Benchmark for rock-salt LiCl (Fm-3m)

### C12
| source | value | notes |
|---|---|---|
| PBEsol | 20.95 GPa | calculated |
| HSE06 | 22.6 GPa | calculated |
| revPBE | 20.4 GPa | calculated |
| PBE0 | 22.5 GPa | calculated |
| AM05 | 19.4 GPa | calculated |
| r2SCAN | 21.9 GPa | calculated |
| RPBE | 20.9 GPa | calculated |
| PBE | 21.77 GPa | calculated |
| optB88-vdW | 22.1 GPa | calculated |
| HSEsol | 22.2 GPa | calculated |
| r2SCAN+rVV10 | 21.84 GPa | calculated |
| LDA | 23.09 GPa | calculated |
| HSE06+D3 | 22.4 GPa | calculated |
| vdW-DF2 | 24 GPa | calculated |
| experiment | 23.1 GPa | single crystal, 295 K |
| experiment | 22.6 GPa | 300 K |

### Thermal expansion at 300 K
| source | value | notes |
|---|---|---|
| PBEsol | 41.11 10⁻⁶/K | calculated |
| LDA | 35.84 10⁻⁶/K | calculated |
| PBE | 50.29 10⁻⁶/K | calculated |
| PET-OMAD-S (machine-learned potential) | 46.3 10⁻⁶/K | calculated |
| experiment | 44 10⁻⁶/K | rocksalt, 293 K |
| experiment | 43.7 10⁻⁶/K | 295 K, compiled room-temperature measurements |
| experiment | 43.8 10⁻⁶/K | 293 K |
| experiment | 44.7 10⁻⁶/K | NaCl structure, 288 K, X-ray |

### Heat capacity at 300 K
| source | value | notes |
|---|---|---|
| PBE | 50.96 J/(K mol LiCl) | calculated |
| PET-OMAD-S (machine-learned potential) | 49.9 J/(K mol LiCl) | calculated |
| LDA | 48 J/(K mol LiCl) | calculated |
| PBEsol | 49 J/(K mol LiCl) | calculated |
| experiment | 48 J/(mol K) | heat capacity, 298.15 K, evaluated compilation |

### C44
| source | value | notes |
|---|---|---|
| LDA | 28.16 GPa | calculated |
| revPBE+D3 | 29.1 GPa | calculated |
| PBE | 24.95 GPa | calculated |
| PBE0 | 26.7 GPa | calculated |
| rev-vdW-DF2 | 26.2 GPa | calculated |
| r2SCAN | 27 GPa | calculated |
| r2SCAN+D4 | 28 GPa | calculated |
| HSE06 | 26.8 GPa | calculated |
| r2SCAN+D3 | 28.9 GPa | calculated |
| PBEsol | 25.51 GPa | calculated |
| MS2 | 28.5 GPa | calculated |
| optB86b-vdW | 26.4 GPa | calculated |
| vdW-DF-cx | 25.5 GPa | calculated |
| r2SCAN0 | 28.3 GPa | calculated |
| experiment | 24.95 GPa | B1, single crystal, 298 K, adiabatic |
| experiment | 24.9 GPa | rock salt, single crystal |
| experiment | 24.6 GPa | single crystal, 300 K |

### C11
| source | value | notes |
|---|---|---|
| LDA | 76.89 GPa | calculated |
| vdW-DF2 | 49.9 GPa | calculated |
| PBE0 | 56.4 GPa | calculated |
| revPBE | 41.5 GPa | calculated |
| HSE06+D3 | 73.6 GPa | calculated |
| MS2 | 63.2 GPa | calculated |
| PBE+D3 | 62.17 GPa | calculated |
| HSE06 | 55.9 GPa | calculated |
| PBE | 52.05 GPa | calculated |
| PBEsol | 63.92 GPa | calculated |
| PET-OMAD-S (machine-learned potential) | 62.24 GPa | calculated |
| r2SCAN | 63.3 GPa | calculated |
| r2SCAN+D4 | 63.8 GPa | calculated |
| BEEF-vdW | 52.7 GPa | calculated |
| experiment | 49.4 GPa | single crystal, 300 K |
| experiment | 49.27 GPa | single crystal, 295 K |

### Entropy at 300 K
| source | value | notes |
|---|---|---|
| PBE | 61.62 J/(K mol LiCl) | calculated |
| PBEsol | 57.46 J/(K mol LiCl) | calculated |
| LDA | 54.56 J/(K mol LiCl) | calculated |
| PET-OMAD-S (machine-learned potential) | 58.06 J/(K mol LiCl) | calculated |
| experiment | 59.33 J/(mol K) | standard entropy, 298.15 K |
| experiment | 59.3 J/(mol K) | standard entropy, 298.15 K, evaluated compilation |
| experiment | 59 J/(mol K) | standard entropy, cubic |